With r2SCAN + SOC, we obtain for positive charge carriers (holes) in niobium diarsenide (NbAs$_{2}$) (C2/m, no. 12) (remark: The undoped crystal's own electrons and holes change the coefficient by 10 μV/K or more up to 10²⁰ per cm³ at 300 K, up to 10²¹ at 600 K and up to 10²¹ at 900 K, and the second set's often at heavier doping and lower temperature too. Those values, of which some even have their sign reversed, hang on the overlap, and on giving electrons and holes the same relaxation time. r2SCAN can close a real gap. HSE06 gives these bands no gap) a thermoelectric power at 300 K and a carrier density of 1e+18 cm⁻³ of 2 μV/K, a thermoelectric power at 300 K and a carrier density of 1e+19 cm⁻³ of 4 μV/K, a thermoelectric power at 300 K and a carrier density of 1e+20 cm⁻³ of 22 μV/K and a thermoelectric power at 300 K and a carrier density of 1e+21 cm⁻³ of 35 μV/K.
With DFT (r2SCAN), we obtain for ZnAgCuHf (F$\bar{4}$3m, no. 216) a L* (CIELAB colour) of 71, a redness (a*) of 11, a color parameter b* of 7 and a C* value in CIELAB color space of 13.
Calculations on InSe3 (P1) with r2SCAN+rVV10 yield a conduction-band effective mass of 0.33 m0.
Calculations on Y4Rh3 (I-43d) with DFT (r2SCAN) yield a second-order elastic constant C$_{11}$ of 141 GPa, a second-order elastic constant C$_{12}$ of 59.6 GPa and a second-order elastic constant C$_{44}$ of 15.7 GPa.
Calculations on ZnAu$_{4}$Cu$_{3}$ (I4/mmm, no. 139) with DFT (r2SCAN) yield a compression modulus of 152 GPa.
Calculations on VTi$_{2}$Mg$_{3}$N$_{6}$ (P$\bar{1}$, no. 2) with DFT (r2SCAN) yield a maximum spin moment within an atomic sphere of 0.70 μ_B.
With DFT (r2SCAN), we obtain for CsCmO3 (Pm-3m) an unscreened intraband plasma energy of 2.45 eV, a lowest plasmon energy ħω_pl of 2.58 eV, a photon-energy span of the clear window above the plasmon of 0.00 eV, a −Re(ε)/Im(ε) at a wavelength of 633 nm of 0.99, a total solar absorptance of an opaque surface of 54 % and a visible transmittance T$_{vis}$ at a film thickness of 10 nm of 77 %.
Calculations on Ba6AgAu3 (P21/m) with DFT (r2SCAN) yield an average volume per atom of 42.4 Å³/atom.
Calculations on Co6NiAs4 (P-6m2) with DFT (r2SCAN) yield a Curie temperature T$_{C}$ of 204 K, a magnetic ordering temperature in the mean-field approximation of 301 K, a Curie-Weiss temperature θ$_{CW}$ of 301 K and a magnon bandwidth of 321 meV.
Calculations on InRhMg (P4$_{2}$/mmc, no. 131) (at: M) with r2SCAN, harmonic yield a min. optical phonon freq. at Γ (DFT-r2SCAN, neg. if imag.) of 85 cm-1, a highest Γ-point phonon frequency without LO-TO splitting (r2SCAN) of 297 cm-1, a lowest r2SCAN phonon frequency at zone-boundary points q = G/2 (negative if imaginary) of 24 cm-1, a r2SCAN most negative phonon frequency (0 if no imaginary modes) of 0 cm-1, a highest frequency in the r²SCAN phonon dispersion of 306 cm-1 and a r²SCAN mean phonon frequency of 165 cm-1.
Calculations on C$_{10}$H$_{14}$B$_{2}$Cl$_{4}$MnN$_{2}$O$_{4}$ (P$\bar{1}$, no. 2) with r2SCAN+rVV10 yield an average volume per atom of 10.6 Å³/atom. Experimentally, it has a volume of 10.97 Å³/atom (100 K, diffraction).
With hybrid DFT (HSE06), we obtain for TeO2 (Pnma) a theoretical minimum direct energy gap of 4.37 eV, a theoretical band-gap energy (incl. SOC) of 4.20 eV and a theoretical minimum direct band gap with spin-orbit coupling of 4.33 eV. In the lab, TeO2 (alpha-TeO2 (paratellurite), P41212) shows a smallest direct gap of 3.79 eV (powder, diffuse reflectance spectroscopy). In the lab, TeO2 (amorphous) shows an optical gap of 3.79 eV (bulk glass).
With r2SCAN+U, we obtain for V$_{9}$Sc$_{7}$O$_{24}$ (P1, no. 1) a second-order elastic constant C$_{24}$ of 0.3 GPa, a second-order elastic constant C$_{25}$ of -1.1 GPa, a second-order elastic constant C$_{26}$ of -5.2 GPa, a second-order elastic constant C$_{34}$ of -1.0 GPa, a second-order elastic constant C$_{35}$ of 4.8 GPa and a second-order elastic constant C$_{36}$ of 8.0 GPa.
With hybrid DFT (HSE06), we obtain for UTl$_{5}$Se$_{4}$ (C2/m, no. 12) a theoretical VBM–CBM gap of 0.00 eV.
With r2SCAN + SOC, we obtain for positive charge carriers (holes) in Zn$_{2}$SrN$_{2}$ (P$\bar{3}$m1, no. 164) (remark: The undoped crystal's own electrons and holes change the coefficient by 10 μV/K or more up to 10¹⁸ per cm³ at 900 K, and the second set's often at heavier doping and lower temperature too. Those values hang on the gap, and on giving electrons and holes the same relaxation time. r2SCAN usually makes a gap too narrow. HSE06 gives these bands a gap of 1.65 eV) a maximum S²σ/τ at 300 K of 11 ×10¹⁰ W/(m K² s), a maximum S²σ/τ at 600 K of 36 ×10¹⁰ W/(m K² s) and a maximum S²σ/τ at 900 K of 63 ×10¹⁰ W/(m K² s).
With DFT (r2SCAN), we obtain for Al$_{2}$MgY$_{2}$ (Cmmm, no. 65) a heat of formation of -0.39 eV per atom.
Calculations on BiHfCa (P4/nmm, no. 129) with r2SCAN+rVV10 yield a second-order elastic constant C$_{11}$ of 111 GPa, a second-order elastic constant C$_{12}$ of 64.1 GPa, a second-order elastic constant C$_{13}$ of 27.9 GPa, a second-order elastic constant C$_{33}$ of 110 GPa, a second-order elastic constant C$_{44}$ of 32.9 GPa and a second-order elastic constant C$_{66}$ of 61.0 GPa.
With DFT (PBEsol), we obtain for FeVNb (P4/mmm, no. 123) (1/1 superlattice) a heat of formation of -0.05 eV per atom.
Calculations on L10 NiMn with hybrid DFT (HSE06) (remark: doubtful: it relaxed to a cell whose proportions differ from the given one's by over 8%) yield an average DOS within approximately ±0.4 eV of the Fermi level of 0.258 states/eV per atom, an ω$_{max}$(Γ) of the simulation cell of 246.6 cm-1 and a largest local magnetic moment (spin contribution) of 4.287 μ_B.
With r2SCAN+U, we obtain for the (110) FeSr$_{2}$SbO$_{6}$ surface (I4/m, no. 87) (Sr$_{2}$O$_{2}$-terminated, with O beneath, from the bulk band edges) a CBM depth below vacuum of 1.56 eV.
With hybrid DFT (HSE06), we obtain for CsNa2LaCl6 (R3) a conduction-band effective mass of 0.50 m0.
Calculations on the (11$\bar{3}$) monoclinic lithium stannate surface (C2/c, no. 15) with DFT (r2SCAN) yield a surface energy γ of 1.10 J m-2.
Calculations on Pd$_{2}$Ni$_{2}$TiZr$_{2}$As$_{4}$ (Pm, no. 6) with HSE06 + SOC yield a Seebeck coeff. (intrinsic, 3rd most conductive direction, 300 K) of 0 μV/K, a Seebeck coeff. (intrinsic, 3rd most conductive direction, 600 K) of -2 μV/K and a Seebeck coeff. (intrinsic, 3rd most conductive direction, 900 K) of -17 μV/K.
Calculations on Sr2RhPd3Ga4 (P-4m2) with DFT (r2SCAN) yield a compression modulus of 92 GPa.
Calculations on LaGaOSeS (P21/m) with DFT (PBEsol) yield a heat of formation of -1.89 eV per atom.
With r2SCAN+U, we obtain for ferrous orthosilicate (Fe$_{2}$SiO$_{4}$) (R$\bar{3}$, no. 148) an ω$_{max}$ of 949 cm-1, a frequency of the uppermost LO branch as q → 0 of 945 cm-1, a DOS-weighted average phonon frequency ω$_{av}$ of 411 cm-1, a Debye temperature from the mean lattice vibrational frequency of 788 K, a width of the widest forbidden frequency range between phonon bands of 214 cm-1 and a zero-point energy correction of 76.4 meV/atom. In experiments on Fe2SiO4 (Pnma), the Debye temperature is 507 K (single crystal, from elastic constants, mean sound speed from measured single-crystal elastic constants).
Calculations on TcTi$_{2}$O$_{6}$ (P2$_{1}$/c, no. 14) with DFT (r2SCAN) yield a compression modulus of 232 GPa.
With hybrid DFT (HSE06), we obtain for FeCr2O4 (Cmcm) a largest absolute integrated magnetization in any Fe atomic sphere of 3.47 μ_B and a largest absolute integrated magnetization in any Cr atomic sphere of 2.43 μ_B.
With r2SCAN+U, we obtain for Sr2La2CoW2O12 (R-3m) an EFG tensor eigenvalue V$_{zz}$ for Sr of -1.07 ×10²¹ V/m², a Sr-site field-gradient asymmetry parameter of 0.00, a magnitude of C$_{Q}$(Sr) of 7.90 MHz, a highest Sr NQR frequency of 1.32 MHz, an EFG tensor eigenvalue V$_{zz}$ for La of -8.24 ×10²¹ V/m² and a La-site field-gradient asymmetry parameter of 0.00.
Calculations on AlSnMn$_{2}$ (P4/mmm, no. 123) with DFT (PBEsol) yield a total magnetic moment per atom of 1.10 Bohr magnetons per atom.
With r2SCAN+rVV10 shifted to the HSE06 gap, we obtain for BeRbCsCl$_{4}$ (P2$_{1}$/m, no. 11) a long-wavelength index of refraction of 1.64, an electronic dielectric constant of 2.69, a refractive index at 589 nm of 1.66, a Δn (long-wavelength limit) of 0.004, a birefringence at 589 nm of 0.004 and a constringence of 55.
With MACE-MPA-0 (machine-learned potential), we obtain for HgPb$_{3}$SSe$_{3}$ (Cm, no. 8) a G$_{H}$ of 12.99 GPa, a Young's modulus (Voigt–Reuss–Hill average) of 32.64 GPa, a VRH Poisson's ratio of 0.256, a longitudinal wave velocity of the polycrystalline aggregate of 2.318 km s⁻¹, a speed of sound (shear waves, polycrystal) of 1.327 km s⁻¹ and an elastic Debye temperature θ$_{D}$ of 140.2 K.